Computed values

r2SCAN gives LaCo6Ga6 (Immm) a volume of 14 Å^3/atom.
r2SCAN+rVV10 gives BeAl2Se4 (P-42m, No. 111) a volume of 22 Å^3/atom.
HSE06 gives SrMgCl4 (Cmmm) a volume of 28 Å^3/atom.
r2SCAN gives LiMgGaAlPbBi (Pm, No. 6) a volume of 24 Å^3/atom.
r2SCAN+D3(BJ) gives N (nitrogen) (C2/c, No. 15) (uniaxial strain ε = -2% along [001]) a volume of 20 Å^3/atom.
PBEsol+D3 predicts that In4As2PSb (I-4, No. 82) has a volume of 28 Å^3/atom.
r2SCAN gives CsNa2TlF6 (R3, No. 146) a volume of 17 Å^3/atom.
MS-PBEl gives SrCuP (P-6m2) a volume of 21 Å^3/atom.
HSE06 predicts that TaSi4C5 (P3m1) has a volume of 11 Å^3/atom.
r2SCAN+U predicts that Li4NiMn3(PO4)4 (Pm, No. 6) has a volume of 11 Å^3/atom.
r2SCAN predicts that TlCuCrS3 (P21/m, No. 11) has a volume of 20 Å^3/atom.
EAM (force field) predicts that Ti2Cu3Al (Cmmm, No. 65) (remark: doubtful: it relaxed to a cell whose proportions differ from the given one's by over 8%) has a volume of 15 Å^3/atom.
PBEsol gives D03 Mn3Ga (at 6 GPa) a volume of 11 Å^3/atom.
r2SCAN gives Ba5Al5Pb (P-6m2) a volume of 33 Å^3/atom.
PBEsol predicts that NpAlGa (P6/mmm) (1 + 1 superlattice) has a volume of 18 Å^3/atom.
SevenNet-l3i5 (machine-learned potential) predicts that RbLi2LaCl6 (R-3, No. 148) has a volume of 32 Å^3/atom.
rVV10 predicts that Ta2CTe2 (R-3m) has a volume of 21 Å^3/atom.
PBEsol predicts that Na2SrO2 (P-3m1, No. 164) has a volume of 15 Å^3/atom.
mBEEF gives 4H hexagonal silver (uniaxial strain ε = -2% along [0001]) a volume of 17 Å^3/atom. In experiments on unstrained Ag (P63/mmc), the volume is 18.04 Å³/atom (diffraction).
PBEsol gives In2Ga3P4Sb (R3m, No. 160) (under biaxial strain of -0.8% in the (0001) plane) a volume of 24 Å^3/atom.
PET-OMat-S (machine-learned potential) gives alpha-PbO2-type tin dioxide a volume of 12 Å^3/atom. When SnO2 (P42/mnm) is measured, the volume is 11.91 Å³/atom (diffraction).
PBEsol predicts that Na2CdGeSe3S (Cm, No. 8) has a volume of 23 Å^3/atom.
r2SCAN predicts that Zr4Ru7P6 (Im-3m) has a volume of 15 Å^3/atom.
MACE-MPA-0 (machine-learned potential) predicts that Ni9CuAg2 (C2/m, No. 12) has a volume of 12 Å^3/atom.